Computed values

According to r²SCAN, LiPbF3 (Cmcm) has a ρ of 6.37 g cm⁻³ and a cohesive energy of the solid of 4.14 eV/atom.
At the HSE06 level, CaBa2Cl6 (P21/c) shows a calculated energy gap of 6.60 eV.
At the GW (G0W0@PBE) level, ordered Mg0.5Hg0.5S (P-4m2) shows a calculated energy gap of 1.96 eV.
At the a switching path (energies and Berry phases in r²SCAN+rVV10) level, HgPbI4 (P1) shows a theoretical polarization switching field of 1.5 MV/cm.
At the PBE level, ScRb3Br6 (P-31c) shows a ρ of 2.94 g cm⁻³, a ΔE vs. competing phases of -2 meV/atom and a cohesive energy of the solid of 3.26 eV/atom.
At the r²SCAN level, Cu3NaO2 (Ibam) shows a volume of 12.7 Å^3/atom.
At the rigid-ion Morse (force field) level, TiSiO4 (I-4m2) (+2.4% strain applied along the [110] axis) shows an E(ε) − E(0) of 4.850 meV/atom and an axial stress under uniaxial loading (tensile positive) of 6.325 GPa.
At the PBEsol level, SnGe3 (P63mc) (remark: without LO-TO splitting) shows a top zone-centre optical mode of 257 cm^-1.
According to PBEsol, AgZnPS4 (I-4) has a c13 of 37.22 GPa, a c33 of 60.68 GPa, a c44 of 24.11 GPa, a Poisson's ratio (Voigt–Reuss–Hill average) of 0.310, a longitudinal wave speed c_L in a polycrystal of 4.175 km/s and a transverse elastic wave velocity in the polycrystal of 2.189 km/s.
According to r²SCAN with independent particles and r²SCAN's gap, at long wavelengths, AlBaGeH (P3m1) has a Δn(ω→0) in the IPA of 0.381 and a long-wavelength refractive index (IPA) of 3.55.
At the r²SCAN+rVV10, for one domain at 0 K level, Li2HgSBr2 (Cmc21) shows an absolute value of the piezoelectric charge constant d_33 along the c axis of 9.1 pC/N.
Experiment gives Fe2CsF6 (Pnma) a volume of 15.69 Å³/atom (298 K, diffraction). According to r²SCAN+rVV10, Fe2CsF6 (Imma) has a volume of 15.7 Å^3/atom.
According to BLYP, ordered Si0.5Ge0.5 (P-6m2) (-2.4% (10-10) biaxial strain) has an E(ε) − E(0) of 13.64 meV/atom and an average in-plane normal stress (+ tensile, − compressive) of -4.043 GPa.
According to r²SCAN+rVV10 with independent particles and HSE06's gap, Ge6SiAs4 (Cm) has an ε_∞ (IPA) of 14.30, a polarization anisotropy of the absorption onset of 0.27 eV, a photovoltaic efficiency limit for an absorber thickness of 30 nm of 6.8 % and an absorption coefficient at 589 nm of 18.17 per μm.
According to r²SCAN, CoK2I4 (P21/m) has a maximum local magnetic moment of 2.46 μ_B, a magnetic polarization J of 0.00 T and an energy advantage of parallel spin alignment over the best alternative arrangement of -1 meV per magnetic atom.
According to r²SCAN, LiLuGeO4 (Cmcm) has a magnetic moment per atom of 0.00 μB/atom.